The electron affinity of lutetium (Lu) is 0.24 eV. The element uranium (U) has an electron affinity of 0.31 eV. What is the electron affinity of argon (Ar)? It is zero or negative, since the atom doesn't bind an extra electron. In the gas phase, boron (B) has an electron affinity of 0.28 eV as a free atom. Hydrogen (H) has an electron affinity of 0.75 eV. What is the electron affinity of barium (Ba)? It is 0.14 eV. The element tantalum (Ta) has an electron affinity of 0.33 eV. For ruthenium (Ru), the electron affinity is 1.05 eV. The electron affinity of dysprosium (Dy) is 0.015 eV. What is the electron affinity of neon (Ne)? It is zero or negative, since the atom doesn't bind an extra electron.